First-principles data

r²SCAN+rVV10 run on glassy As50Se34Te16 (remark: a learned potential made the glass; this method failed its lab check; its conductivities tend to be low) finished: Allen-Feldman thermal conductivity (600 K) = 0.144 W/(m K)
r²SCAN run on Ca2AgSn3 (space group Cm) finished: volume = 26 Å³/atom
r²SCAN+rVV10 with HSE06 band edges run on diantimony tritelluride (Sb2Te3) (space group C2/m), Dy substituting for Sb (Dy_Sb), 4i site at (0.24, 0, 0.68), under the growth conditions most favorable for the defect finished: formation energy with Fermi level in mid gap = 0.20 eV
HSE06 run on TaW5(110) slab (space group C2/m), 6.0 Å thick film (remark: doubtful: it includes the strain energy of another functional's geometry) finished: surface energy = 4.2 J/m2
r²SCAN run on cristobalite-like germanium(IV) selenide (space group I-42d) finished: powder d = 49.2 pm/V, largest d with pump and harmonic polarised alike = 67.3 pm/V, Miller ratio = 0.236 pm/V
r²SCAN run on MgAu2Bi (space group P4/mmm) finished: mean Bader charge (Mg) = 1.64 e, mean Bader charge (Au) = -1.00 e, mean Bader charge (Bi) = 0.36 e
r²SCAN+rVV10 run on Cs2SrCdSb2 (space group Pmc21) finished: theoretical least direct gap with spin-orbit coupling = 0.59 eV
r²SCAN+rVV10 and PBEsol+U run on InCrSe3 (space group Pnma) finished: static dielectric constant = 12
r²SCAN run on Sr2LuPaO6 (space group P21/c) finished: mean Bader charge (Sr) = 1.61 e, mean Bader charge (Lu) = 2.19 e, mean Bader charge (Pa) = 2.89 e, mean Bader charge (O) = -1.38 e
r²SCAN run on C40 tantalum disilicide(0001) slab (space group P6422), TaSi2-terminated, with TaSi2 beneath finished: outer atoms move out from slab middle (Ta) = -0.08 Å, outer atoms move out from slab middle (Si) = 0.10 Å
HSE06 run on Ba2La2ZnW2O12 (space group R-3) finished: theoretical least direct gap = 4.75 eV, theoretical band gap with spin-orbit coupling = 4.70 eV, theoretical least direct gap with spin-orbit coupling = 4.70 eV [experiment: band gap = 3.75 eV (powder, diffuse reflectance)]
r²SCAN run on Er4Ni13C4 (space group Cmmm) finished: permittivity at 633 nm (ε1) = -0.86, permittivity at 633 nm (ε2) = 20
r²SCAN run on La2NiPdN (space group P4/mmm) finished: field gradient Vzz (La) = -27.7 ×10²¹ V/m², field gradient's asymmetry (La) = 0.05, quadrupole coupling size (La) = 138 MHz, highest NQR line (La) = 29.6 MHz, field gradient Vzz (Ni) = -5.13 ×10²¹ V/m², field gradient's asymmetry (Ni) = 0.00
r²SCAN run on Ho2Zn17(01-12) slab (space group R-3m), terminated by half a plane of Zn, with Ho beneath finished: surface energy = 1.4 J/m2
r²SCAN run on NiPt4Ga (space group Cmmm) finished: volume = 14 Å³/atom
HSE06+D3 run on C6H11AuCl2S3 (space group P212121), [001] axis strained uniaxially by -1% finished: electron effective mass = 2.12 m_e